Simulation summary

We ran r2SCAN+rVV10 on monoclinic Ba4GaN (C2/m, #12) and found that its E_form is -0.46 eV per atom.
We ran r²SCAN on cubic BaCa3Pt (Pm-3m, #221) and found that its E_form is -0.48 eV per atom.
When U2Ge3Si3 (Pmmm) is calculated with r²SCAN, the E_form is -0.28 eV per atom.
We ran r2SCAN+D4 on hexagonal niobium diselenide (NbSe2) (P-6m2, #187) and found that its E_form is -1.01 eV per atom.
When cubic Mg2Y (Fd-3m, #227) is calculated with mBEEF, the E_form is -0.11 eV per atom. Experimentally, Mg2Y (P63/mmc) has a formation enthalpy of -36.01 kJ/mol (calorimetry).
When tetragonal BaCu4SeS2 (P4/mmm, #123) is calculated with r²SCAN, the E_form is -0.71 eV per atom.
When CaCdMn8As4 (P2/m) is calculated with r²SCAN (remark: doubtful: the cells may be in different spin or electronic states, so their differences needn't come from the stated change), the E_form is -0.23 eV per atom.
When monoclinic Mn3Ni2IrSi6 (C2/m, #12) is calculated with r2SCAN-L, the E_form is -0.23 eV per atom.